geikielite (magnesium metatitanate) (space group R-3) by optB86b-vdW (remark: without LO-TO splitting) → highest zone-center phonon frequency 703 cm⁻¹ [lab value: highest zone-centre phonon 714 cm⁻¹ (powder, 293 K, Raman spectroscopy)]